Computed values

We ran EAM (force field) on NiAgCu2 [P2] (remark: without LO-TO splitting) and found that its highest optical phonon frequency at Γ is 255 cm⁻¹.
We ran SevenNet-l3i5 (machine-learned potential) on magnesium silicide [Fm-3m] (-1.5% (001) biaxial strain) (remark: without LO-TO splitting) and found that its highest optical phonon frequency at Γ is 209 cm⁻¹. In experiments on unstrained Mg2Si (Fm-3m), the highest zone-centre phonon is 266.9 cm⁻¹ (300 K, infrared-active TO mode).
We ran PET-OMAD-S (machine-learned potential) on Cd3Se2Te [P-3m1] (remark: without LO-TO splitting) and found that its highest optical phonon frequency at Γ is 150 cm⁻¹.
When full-Heusler ZrNi2Sn is calculated with GGA-PBEsol (remark: without LO-TO splitting), the highest optical phonon frequency at Γ is 194 cm⁻¹.